{"compound": "tetragonal Na2HgGeSe4", "space_group": "I-42m, tetragonal", "system": "(110) slab", "method": "r²SCAN", "valence band maximum below the vacuum level [eV]": 4.71}
{"compound": "orthorhombic GeI3Br", "space_group": "Pmn21, orthorhombic", "method": "r2SCAN+rVV10", "average volume per atom [Å3/atom]": 41.4}
{"compound": "Cr3Si-type Nb3Si", "system": "(100) slab, terminated by half a layer of Nb over Nb2Si", "method": "r²SCAN", "workfunction [eV]": 3.80}
{"compound": "rhombohedral Ba6PtAu2Zn", "space_group": "R3, rhombohedral", "system": "Zn_Au[0] defect (next to 1 Zn), 30-atom supercell, referenced to the pure elements", "method": "PET-OMat-S (machine-learned potential)", "ΔE_f [eV]": 1.26}
{"compound": "orthorhombic cesium tetrabromogallate", "space_group": "Pnma, orthorhombic", "system": "(100) slab, slab thickness = 18.2 Å", "method": "MS0", "remark": "doubtful: it includes the strain energy of another functional's geometry", "surface energy per unit area [J/m^2]": 0.08}
{"compound": "tau-manganese aluminum", "method": "r²SCAN", "density of electronic states g(E) within roughly 0.4 eV on either side of the Fermi level [states/eV per atom]": 0.523, "spin polarisation of the electronic states near the Fermi level [%]": -40.77, "maximum atom-resolved spin moment [μ_B]": 2.849, "experiment": "MnAl (τ, P4/mmm): ordered moment 1.94 μB (for Mn)"}
{"compound": "HfVInC", "space_group": "P63mc", "method": "r²SCAN", "DOS at E_F [per eV per atom]": 0.42}
{"compound": "orthorhombic CdS2", "space_group": "Pbca, orthorhombic", "method": "r2SCAN+rVV10", "calculated E_gap [eV]": 1.41}
{"compound": "hexagonal NaBaCe2(CO3)4F", "space_group": "P63/mmc, hexagonal", "method": "r2SCAN+U", "width of the fully spin-polarized energy window below the VBM [eV]": 1.75, "fully spin-polarised energy range at the bottom of the conduction band [eV]": 0.89}
{"compound": "triclinic C11H14ClNO3S", "space_group": "P-1, triclinic", "method": "r2SCAN+rVV10", "principal component of the electric field gradient at the nitrogen site [×10²¹ V/m²]": -8.64, "electric field gradient asymmetry η at the nitrogen nucleus": 0.44, "N quadrupolar coupling constant C_Q (absolute value) [MHz]": 4.27, "highest-frequency N NQR line [MHz]": 3.68, "principal component of the electric field gradient at the sulfur site [×10²¹ V/m²]": 5.45, "electric field gradient asymmetry η at the sulfur nucleus": 0.14}
{"compound": "KGdO2", "space_group": "R-3m", "method": "r2SCAN+rVV10", "K_0 [GPa]": 88}
{"compound": "CoMnTe", "space_group": "F-43m", "method": "r²SCAN", "calculated E_gap [eV]": 0.00}
{"compound": "tetragonal SrPdAl3", "space_group": "I4mm, tetragonal", "system": "(100) slab, slab thickness = 10.8 Å", "method": "optB88-vdW", "remark": "doubtful: it includes the strain energy of another functional's geometry", "surface energy per unit area [J/m^2]": 1.11}
{"compound": "tetragonal BaSr12", "space_group": "I4/m, tetragonal", "method": "r²SCAN", "E_f [eV/atom]": 0.00}
{"compound": "tetragonal Ti12CoIn3", "space_group": "P4/mmm, tetragonal", "method": "r²SCAN", "ρλ along the worst axis [×10⁻¹⁶ Ω m²]": 29.0, "spin polarization P of the electric current [%]": 17}
{"compound": "monoclinic NiPSe4", "space_group": "C2/m, monoclinic", "method": "r2SCAN+rVV10", "Drude plasma energy ħΩ_p [eV]": 2.70, "RMS Fermi velocity [×10⁵ m/s]": 3.49, "ρλ [×10⁻¹⁶ Ω m²]": 25.2, "minimum unscreened plasma frequency [eV]": 1.94, "maximum Drude plasma frequency [eV]": 3.31, "resistivity–mean free path product along the best axis [×10⁻¹⁶ Ω m²]": 18.3}
{"compound": "LaCu4Si3", "space_group": "P4/mmm", "method": "r²SCAN", "Cu quadrupolar coupling constant C_Q (absolute value) [MHz]": 10.5, "highest-frequency Cu NQR line [MHz]": 5.68}
{"compound": "TiMn2 Laves phase", "method": "GGA-PBEsol", "K_0 [GPa]": 240}
{"compound": "Ni4Pt7", "space_group": "P-1", "method": "GGA-PBEsol", "mean current spin polarization ⟨P⟩ (e-ph scattering only) [%]": -1, "maximum spin polarization of the phonon-limited current over all directions [%]": 16, "absolute value of the average spin polarisation of the phonon-limited current [%]": 1, "minimum eigenvalue of the electron-phonon resistivity tensor ρ_e-ph at 300 K [μΩ·cm]": 17.57}
{"compound": "tetragonal Sr2NiAgN", "space_group": "P4/mmm, tetragonal", "method": "r²SCAN", "net magnetization [T]": 0.041, "DOS spin polarization at E_F [%]": -1}
{"compound": "rhombohedral La2MgGeO6", "space_group": "R-3, rhombohedral", "system": "p-type carriers", "method": "HSE06 + spin-orbit coupling", "Seebeck coefficient S at T = 900 K and doping concentration 1e+18 cm⁻³ [uV/K]": 859, "Seebeck coefficient S at T = 900 K and doping concentration 1e+19 cm⁻³ [uV/K]": 661, "Seebeck coefficient S at T = 900 K and doping concentration 1e+20 cm⁻³ [uV/K]": 463, "Seebeck coefficient S at T = 900 K and doping concentration 1e+21 cm⁻³ [uV/K]": 264}
{"compound": "tetragonal ordered TiTa0.5Nb0.5", "space_group": "P4/mmm, tetragonal", "method": "r²SCAN", "density of states at the Fermi energy including spin-orbit interaction [per eV per atom]": 1.21, "E_coh with spin-orbit coupling [eV/atom]": 5.70}
{"compound": "NbO2", "space_group": "Pa-3", "method": "PBEsol+DMFT", "highest long-lived on-site d-electron moment in the paramagnetic (PM) phase [μ_B]": 0.424, "instantaneous d-shell moment (maximum over sites) [μ_B]": 1.490, "m*/m_band": 1.514}
{"compound": "monoclinic Ca8Pd2Zn", "space_group": "Cm, monoclinic", "method": "r²SCAN", "Ca–Pd nearest-neighbor distance [Å]": 2.97, "Ca–Zn nearest-neighbor distance [Å]": 3.19}
{"compound": "monoclinic Sr2CaZn9", "space_group": "C2/m, monoclinic", "system": "V_Zn[0] defect (site 1 of 3), periodic cell with 36 atoms", "method": "r²SCAN", "average outward displacement of the defect's nearest neighbors [Å]": 0.103, "maximum host-atom displacement [Å]": 0.254}
{"compound": "hexagonal Nb2Ni3Si", "space_group": "P63/mmc, hexagonal", "method": "r²SCAN", "slope of ln(magnetic moment) vs. ln(volume)": 1.26, "bulk modulus [GPa]": 221}
{"compound": "monoclinic Ni2CrSe6", "space_group": "C2/m, monoclinic", "method": "r2SCAN + spin-orbit coupling", "orbital magnetic moment of nickel with spins along the b axis [μ_B]": 0.002}
{"compound": "rhombohedral Rb2NiNp3O12", "space_group": "R-3m, rhombohedral", "method": "r²SCAN", "net magnetic moment μ [μ_B/atom]": 0.17}
{"compound": "Ba3CaSn2", "space_group": "Ibam", "system": "(010) surface, ending in Ba over Sn, from the bulk band edges", "method": "HSE", "valence band maximum below the vacuum level [eV]": 2.08}
{"compound": "trigonal CrTiNbN3", "space_group": "P3m1, trigonal", "method": "SevenNet-0 (machine-learned potential)", "average volume per atom [Å3/atom]": 9.9}
{"compound": "monoclinic Ag2ZnSiO4", "space_group": "Pc, monoclinic", "method": "r2SCAN+rVV10", "average volume per atom [Å3/atom]": 12.8, "experiment": "volume 12.98 Å³/atom (diffraction)"}
{"compound": "monoclinic Ga3AlN2As2", "space_group": "Cm, monoclinic", "method": "SCAN+rVV10", "density of electronic states g(E) within roughly 0.2 eV on either side of the Fermi level [states/eV per atom]": 0.044}